| Formula | Space group | Theory | Average volume per atom [Å³ per atom] | measured |
|---|---|---|---|---|
| half-Heusler ScPdSb | - | DFT (LDA) | 20.1 | - |
| Ba2SrSn2O7 | I4/mmm | DFT-r2SCAN | 15.1 | - |
| CuPt-ordered In0.5Ga0.5P | - | DFT-PBEsol | 22.7 | - |
| MnF2 | P-3m1, trigonal | r²SCAN+rVV10 | 12.8 | MnF2 (P42/mnm): volume = 13.10 Å³/atom (diffraction) |
| BiSb3O6 | Cm, monoclinic | rev-vdW-DF2 | 18.0 | - |
| SrAlSiH | P3m1 | DFT-PBEsol | 18.4 | - |
| ordered Cd0.75Hg0.25S | P-43m, cubic | Stillinger-Weber (force field) | 24.9 | - |
| PdCo | P3m1, trigonal | PET-OMat-S (machine-learned potential) | 13.3 | - |
| ordered In0.25Al0.75As | P-43m, cubic | PET-OMAD-S (machine-learned potential) | 24.1 | - |
| TlInCl2 | Pmmn | r²SCAN+rVV10 | 27.6 | - |
| ZrSiSe | P4/nmm | PET-OMAD-S (machine-learned potential) | 18.0 | volume = 18.30 Å³/atom (diffraction) |
| CoCrO4 | Cmcm, orthorhombic | DFT-PBE | 11.9 | volume = 11.92 Å³/atom (diffraction) |
| ScHfBr4F2 | P-1, triclinic | r²SCAN+rVV10 | 24.5 | - |
| Li8Sb2O8(O2) | P-1, triclinic | DFT-r2SCAN | 9.4 | - |
| AgZn2GaTe4 | Pmn21, orthorhombic | DFT-r2SCAN | 29.6 | - |
| cubic Mg2Sn | - | optB88-vdW | 26.2 | volume = 25.80 Å³/atom (diffraction) |